Calculated properties

ZrMoWO8 (space group Cm), at 3 GPa
functional: MACE-MPA-0 (machine-learned potential)
atomic volume: 15 Å³/atom

ordered CsHg₀.₅Zn₀.₅F₃ (space group Fm3̄m, No. 225)
functional: DFT-r2SCAN
atomic volume: 17 Å³/atom

CaNi2Zn9 (space group I41/amd)
functional: DFT-r2SCAN
atomic volume: 15 Å³/atom

Ba₂UTe₄ (space group Pbam, No. 55)
functional: r2SCAN+rVV10
atomic volume: 40 Å³/atom

Li₂Te (space group P4/nmm, No. 129)
functional: DFT-r2SCAN
atomic volume: 22 Å³/atom
measured: Li2Te (Fm-3m): volume = 22.93 Å³/atom (diffraction)

Pt₅Ni₂ (space group I4/mmm, No. 139)
functional: DFT-PBEsol
atomic volume: 14 Å³/atom

InAlPBi (space group P3m1, No. 156)
functional: AM05
atomic volume: 29 Å³/atom

Mg₂Rh₂Ga₃ (space group C2/m, No. 12)
functional: DFT-r2SCAN
atomic volume: 17 Å³/atom

LiSnH (space group P2₁/m, No. 11)
functional: DFT-r2SCAN
atomic volume: 17 Å³/atom

Cu₂PtBr₅ (space group P1, No. 1)
functional: r2SCAN+rVV10
atomic volume: 25 Å³/atom

MgSbF5 (space group Pnma)
functional: DFT-HSE06
atomic volume: 15 Å³/atom

Ir₂VO₇ (space group P1̄, No. 2)
functional: r2SCAN+rVV10
atomic volume: 10 Å³/atom

Ni₂PtCo (space group P4/mmm, No. 123)
functional: optB88-vdW
atomic volume: 12 Å³/atom

Pt₂ZnGa₂ (space group P3̄m1, No. 164)
functional: HISS+SOC
atomic volume: 16 Å³/atom

LiBaAs (space group P6̄m2, No. 187)
functional: DFT (LDA)
atomic volume: 25 Å³/atom

ordered Ti₂Sn₀.₅Ge₀.₅AsTe₂ (space group I4̄2m, No. 121), at 3 GPa
functional: BEEF-vdW
atomic volume: 20 Å³/atom

Ti₂PdAl₃ (space group P6₃/mmc, No. 194)
functional: DFT-r2SCAN
atomic volume: 16 Å³/atom

Cs₂Te₃ (space group Cmc2₁, No. 36)
functional: r2SCAN+rVV10
atomic volume: 45 Å³/atom

ordered PbS₀.₅Te₀.₅ (space group C2/m, No. 12)
functional: DFT-PBEsol
atomic volume: 29 Å³/atom

ordered Mg₀.₅Cd₀.₅Te (space group I4̄2d, No. 122)
functional: DFT-r2SCAN
atomic volume: 34 Å³/atom

Cu₂ZrIn (space group P6₃/mmc, No. 194)
functional: DFT-r2SCAN
atomic volume: 17 Å³/atom
measured: Cu2ZrIn (Fm-3m): volume = 16.15 Å³/atom (diffraction)

Te4AsP3I4 (space group P3m1)
functional: HSE06+D3
atomic volume: 30 Å³/atom

Co₇Cu (space group Fm3̄m, No. 225)
functional: DFT-PBEsol
atomic volume: 10 Å³/atom

PdAu2 (space group Fmmm)
functional: DFT-PBEsol
atomic volume: 16 Å³/atom

CuNbS₂ (space group P6₃/mmc, No. 194)
functional: DFT-r2SCAN
atomic volume: 18 Å³/atom

ordered MgBr₀.₅I₁.₅ (space group Pm, No. 6), +3% uniaxial strain along [010]
functional: rVV10
atomic volume: 33 Å³/atom

Ni5PtZn2 (space group I4/mmm)
functional: DFT-r2SCAN
atomic volume: 12 Å³/atom

BaNb₄O₆ (space group P4/mmm, No. 123)
functional: DFT-r2SCAN
atomic volume: 13 Å³/atom

PdF₄ (space group Fdd2, No. 43)
functional: DFT-r2SCAN
atomic volume: 12 Å³/atom
measured: volume = 12.57 Å³/atom (diffraction)

Cs₃CuCd₂F₉ (space group C2/m, No. 12)
functional: DFT-r2SCAN
atomic volume: 17 Å³/atom

Cm₃NbO₇ (space group C222₁, No. 20)
functional: DFT-r2SCAN
atomic volume: 14 Å³/atom

rock-salt NaBr
functional: DFT (LDA)
atomic volume: 24 Å³/atom
measured: volume = 26.65 Å³/atom (305 K, diffraction)